{"formula": "LiMgFeO₃ (lithium magnesium iron oxide)", "sg": "Imm2, No. 44", "case": "-1.5% [001] uniaxial strain", "xc": "SCAN", "largest on-site spin moment [Bohr magnetons]": 4.049}
{"formula": "CrCdAlF₆ (chromium cadmium aluminum fluoride)", "sg": "P312, No. 149", "xc": "DFT-r2SCAN", "largest on-site spin moment [Bohr magnetons]": 2.570}
{"formula": "Pt₂VS₃Se₃", "sg": "Cm, No. 8", "xc": "rev-vdW-DF2", "largest on-site spin moment [Bohr magnetons]": 0.988}
{"formula": "MnO (manganese oxide)", "sg": "Cmc2₁, No. 36", "xc": "optB88-vdW+U+SOC", "largest on-site spin moment [Bohr magnetons]": 4.451, "magnitude of the largest atomic orbital magnetic moment [Bohr magnetons]": 0.001, "observed": "MnO (Fm-3m): ordered moment 4.61 μB (for Mn, at 2 K, by neutron diffraction, on a powder)"}
{"formula": "RbGdSeS", "sg": "P2/m", "xc": "MGGAC", "largest on-site spin moment [Bohr magnetons]": 6.813}
{"formula": "Ba₃SrNb₂O₉ (barium strontium niobium oxide)", "sg": "P3̄m1, No. 164", "case": "Re_Nb, x_Re = 16.7%", "xc": "DFT-PBEsol", "remark": "doubtful: differences from other cells or methods may come from unequal k-meshes, smearings or other settings", "largest on-site spin moment [Bohr magnetons]": 0.826}
{"formula": "Li₈TeSe₃O₁₆", "sg": "P2, No. 3", "case": "neutral V_Li (site 5 of 5), 28-atom simulation cell", "xc": "PBEsol+SOC", "remark": "doubtful: the cell, or its vacuum, may be too small for this result", "largest on-site spin moment [Bohr magnetons]": 0.408}
{"formula": "SrMoF6", "sg": "P312", "xc": "rSCAN", "largest on-site spin moment [Bohr magnetons]": 1.731}